Computed values

compound & symmetry & system & theory & remark & result & observed \\
\hline
Rb3Gd(PO4)2 & P-3m1 & - & r2SCAN & - & asymptotic Curie temperature -0.37 K & - \\
Ga$_{2}$Te$_{3}$ & Imm2, no. 44 & - & HSE06+SOC & - & S (undoped, 600 K) -254 uV/K; S (undoped, 900 K) -201 uV/K & - \\
RbCeScCl$_{6}$ & C2/c, no. 15 & - & r²SCAN+U & - & VB effective density of states at room temperature 2.2e+20 cm^-3; energy separation to the next valence band of the same spin 0.00 eV & - \\
(110)-oriented LiNO3·3H2O surface & Cmcm & outermost layer half a plane of Li, subsurface 2 O, from the bulk band edges & HSE06 & - & valence band maximum below the vacuum level 8.5 eV & - \\
BaCuO2(O2) & P-1 & at 300 K & r2SCAN & - & phonon thermal conductivity in the a direction inside one 100 nm grain 1.9 W/m·K; phonon thermal conductivity in the b direction inside one 100 nm grain 2.1 W/m·K; intragrain lattice thermal conductivity along c for a grain size of 100 nm 1.8 W/m·K & - \\
CdSnO3 & Pnma & - & r2SCAN & - & energy above the hull (EAH) 9 meV atom⁻¹; E$_{coh}$ 4.21 eV/atom; mass density 7.65 g/cm³; E$_{form}$ (SOC) -1.630 eV/atom & density = 7.615 g/cm³ (perovskite type, X-ray cell volume) \\
In$_{2}$Bi & P6$_{3}$/mmc, no. 194 & - & PBEsol & - & V/N 28 Å³/atom & - \\
LaRuAsO & P4/nmm, no. 129 & - & r2SCAN & - & Im ε$_{inter}$ at ħω = 3 eV 10; Im ε$_{inter}$ at ħω = 5 eV 5.5 & - \\
NbO-type WN & - & - & PBEsol+SOC & - & Drude plasma frequency 5.5 eV; Fermi velocity v$_{F}$ (rms) 0.64 ×10⁶ m/s; density of states at the Fermi level for both spins 0.32 per eV per atom; total e–ph coupling constant 0.53; electron–phonon transport coupling constant λ$_{tr}$ 0.55; phonon energy ħω where cumulative λ$_{tr}$(ω) reaches λ$_{tr}$/2 18 meV & - \\
Bi2GeO5 & Pnma & - & r²SCAN+rVV10 & - & V/N 14 Å³/atom & volume = 13.78 Å³/atom (diffraction) \\
VNi$_{2}$Pd$_{6}$ & C2/m, no. 12 & - & r²SCAN+SOC & - & orbital magnetic moment of nickel with spins along the b axis 0.076 μ_B & - \\
Bi$_{3}$InS$_{6}$ & Cmc2$_{1}$, no. 36 & valence-band holes & r²SCAN+SOC & The undoped crystal's own electrons and holes change the coefficient by 10 μV/K or more up to 10¹⁸ per cm³ at 900 K, and the second set's often at heavier doping and lower temperature too. Those values hang on the gap, and on giving electrons and holes the same relaxation time. r2SCAN usually makes a gap too narrow. HSE06 gives these bands a gap of 1.46 eV & S (600 K, doping 1e+18 cm⁻³) 765 uV/K; S (600 K, doping 1e+19 cm⁻³) 567 uV/K; S (600 K, doping 1e+20 cm⁻³) 368 uV/K; S (600 K, doping 1e+21 cm⁻³) 169 uV/K & - \\
MgB$_{9}$N(0001) [R-3m] covered by MoSe$_{2}$(0001) [P6$_{3}$/mmc] & - & - & r²SCAN+rVV10 with HSE06 band edges & - & valence band offset ΔE$_{v}$ (positive if lower in MgB$_{9}$N) 0.364 eV; conduction band offset ΔE$_{c}$ (positive if lower in MgB$_{9}$N) -0.588 eV & - \\
SrMgCu$_{10}$ & Pmmm, no. 47 & - & r2SCAN & - & bulk modulus K 105 GPa & - \\
InNb6Te3Se5 & P-6 & - & r2SCAN & - & volume-specific absorption cross-section σ$_{abs}$/V of a small sphere in H₂O (400–700 nm) 9.5 μm²/μm³; volume-specific absorption cross-section σ$_{abs}$/V of a small sphere in H₂O (700–1350 nm) 3.1 μm²/μm³ & - \\
Ti$_{2}$Sn$_{8}$O$_{5}$ & P2$_{1}$, no. 4 & - & r2SCAN & - & formation energy -1.4 eV/atom & - \\